At the r²SCAN level, the (0001) surface of PrAgPb (P63mc) (ending in Pr over Pb) shows a work function of 2.88 eV.
According to MN12-SX, Au3InSb2 (I4/mmm) has a density of states within about 0.2 eV of the Fermi level of 0.282 states/eV per atom.
According to r2SCAN+rVV10 shifted to the HSE06 gap, C₁₉H₁₇NS₂ (No. 2) has a refractive index at 589 nm (at 30° from a) of 1.86, a refractive index at 589 nm (at 31° from c) of 1.90 and a refractive index at 589 nm (at 56° from b) of 1.92.
At the HSE06 level, CaNi4S2O6 (P-3m1) (remark: doubtful: the cell and its end members may not have kept one structure) shows an energy of mixing from CaNi4O8 and CaNi4S8 in the R-3m structure of 70.33 meV/atom.
According to r2SCAN+rVV10 and r2SCAN, Rb₂S₃ (No. 36) has a strongest infrared line of 447 cm-1, a strongest infrared line's intensity of 222 km/mol, a total infrared intensity of 518 km/mol and a highest polar longitudinal frequency of 466 cm-1.
At the r²SCAN level, La₃MnGaS₇ (No. 173) shows a nearest neighbours (Ga–S) of 2.23 Å, a nearest neighbours (Mn–S) of 2.56 Å and a nearest neighbours (La–S) of 2.87 Å.
According to r2SCAN+D3(BJ), Zr4SO3H4Br4 (R3m) has a hole mass (harmonic mean over directions) of 1.992 m_e and an energy of mixing from ZrSHBr and ZrOHBr in the R3m structure of 11.44 meV/atom.
According to PBEsol+DMFT, a thin (101̄0)-oriented layer of FeB₂ (film thickness ~10 Å) has a largest lasting moment of a d shell in the paramagnet of 0.743 μB, a largest instantaneous moment of a d shell of 1.823 μB and a mass enhancement of the quasiparticles of 1.684.
According to PBEsol, Bi₂Te₃ (No. 166) (1 GPa) has a volume of 31.7 Å³ per atom. In the lab, Bi2Te3 (R-3m) at ambient pressure shows a volume of 33.95 Å³/atom (diffraction).
At the r²SCAN level, La₂Pt₄AlSn₃ (No. 115) shows a nearest neighbours (Pt–Al) of 2.62 Å, a nearest neighbours (Pt–Sn) of 2.62 Å and a nearest neighbours (La–Sn) of 3.46 Å.
According to r2SCAN with HSE06 band edges, a Pt atom occupying a La lattice site (PtLa) in hexagonal La₂O₃ (remark: further charges may be stable) has a unpaired electrons (charge +3) of 2, a unpaired electrons (charge +2) of 1, a unpaired electrons (charge +1) of 0.00, a unpaired electrons (charge -1) of 0.00 and a unpaired electrons (charge -3) of 0.00.
At the r2SCAN+U level, YCrSbO₆ (No. 163) shows a largest atomic moment of 1.74 μB, a magnetisation of 0.21 T and a lead of parallel spins over the best other order of 1 meV per magnetic atom.
At the r²SCAN level, Rh₅PtAl₆ (No. 65) shows an elastic constant (C44) of 118 GPa, an elastic constant (C55) of 119 GPa and an elastic constant (C66) of 135 GPa.
According to r²SCAN, LiBaPu₂N₄ (No. 63) has an electrons per atom (filled shells, N 2p) of 3.9 and a band centre from the Fermi level (filled shells, N 2p) of -2.55 eV.
According to AFQMC, GeI₂ (No. 166) has a cohesive energy of 2.574 eV/atom. Measurements on GeI2 (P-3m1) find a cohesive energy of 2.31 eV per atom (heats of formation).
According to r2SCAN+rVV10, ZrSBr (No. 59) has a calculated band gap of 0.00 eV.
At the r2SCAN+rVV10 level, amorphous Ge39Ba37Si24 oxide (remark: a learned potential made the glass) shows a harmonic heat capacity (100 K) of 0.209 J/(g K), a harmonic heat capacity (150 K) of 0.286 J/(g K), a harmonic heat capacity (200 K) of 0.344 J/(g K), a harmonic heat capacity (250 K) of 0.389 J/(g K), a harmonic heat capacity (300 K) of 0.424 J/(g K) and a harmonic heat capacity (400 K) of 0.475 J/(g K).
At the HSE06 + SOC level, CdS0.5625Te0.4375/Al0.375Ga0.625Sb on GaSb(110) shows a hole barrier from the first layer into the second of -1.083 eV, a calculated first layer's gap of 1.317 eV and a calculated second layer's gap of 1.047 eV.
At the r2SCAN+rVV10 level, C₁₄H₁₂ClN₅ (No. 2) shows a shear modulus of 7.1 GPa, a Young's modulus of 18.1 GPa, a Poisson ratio of 0.27, a density of 1.48 g/cm³, a hydrostatic bulk modulus of 11.6 GPa and a universal anisotropy index of 1.8.
At the r²SCAN level, antiperovskite Y₃TlC shows an elastic constant (C11) of 185 GPa, an elastic constant (C12) of 32.1 GPa and an elastic constant (C44) of 66.8 GPa.
At the r²SCAN level, La2Ir5Cu5 (Pmmm) shows a unscreened plasma energy of free electrons of 3.56 eV, a least unscreened plasma energy over polarisations of 2.46 eV, a lowest plasmon of 13.58 eV, a plasmonic quality −ε1/ε2 at 633 nm of 0.30, a sunlight absorbed by an opaque piece of 36 % and a daylight through a 10 nm film of 21 %.
According to r²SCAN, an isolated Cu solute atom in Zr₃CN₂ (No. 194) has a heat of solution of Cu of 2.52 eV, a heat of solution of Cu at saturation of 2.62 eV, a change of volume by one atom of Cu of 11.6 Å³ and an excess of the heat at saturation over that from the element of 0.10 eV.
According to r²SCAN, BaHgS2 (Pmc21) has a calculated band gap of 1.47 eV.
At the r2SCAN+rVV10 level, La₂Zn₂O₅ (No. 62) shows a density of 6.58 g/cm³, an energy above competing phases of 46 meV/atom and a cohesive energy of 5.67 eV/atom.